Simulation summary

KSbSe₂ in C2/c by DFT (PBEsol) (remark: doubtful) → mean electronic dielectric constant ε_∞ 7.112, directionally averaged long-wavelength refractive index 2.667
Mg6TeS5 in Pm by r2SCAN meta-GGA → mean electronic dielectric constant ε_∞ 4.032, directionally averaged long-wavelength refractive index 2.008
ordered Mg₀.₂₅Cd₀.₂₅Zn₀.₅S in I-4 by DFT (PBEsol) → mean electronic dielectric constant ε_∞ 5.587, directionally averaged long-wavelength refractive index 2.364, linear birefringence (e-ray index minus o-ray index) -0.009
ordered CsCaP₀.₅As₀.₅ in P4mm by r2SCAN meta-GGA → mean electronic dielectric constant ε_∞ 5.345, directionally averaged long-wavelength refractive index 2.312
scandium orthotantalate (ScTaO₄) in Cmmm, -2% [010] uniaxial strain by DFT (PBEsol) → mean electronic dielectric constant ε_∞ 5.403, directionally averaged long-wavelength refractive index 2.325
KMg4PAs2 in P4/mmm by DFT (PBEsol) (remark: doubtful) → mean electronic dielectric constant ε_∞ 7.763, directionally averaged long-wavelength refractive index 2.786
Hf3SiO8 in Immm by DFT-LDA → mean electronic dielectric constant ε_∞ 4.660, directionally averaged long-wavelength refractive index 2.159
silver gallium disulfide (AgGaS₂) in P3m1 by DFT-LDA (remark: doubtful) → mean electronic dielectric constant ε_∞ 11.39, directionally averaged long-wavelength refractive index 3.375; vs experiment: AgGaS2 (I-42d): electronic permittivity = 5.7 (optical reflectivity); AgGaS2 (chalcopyrite, I-42d): refractive index = 2.4 (mid-infrared)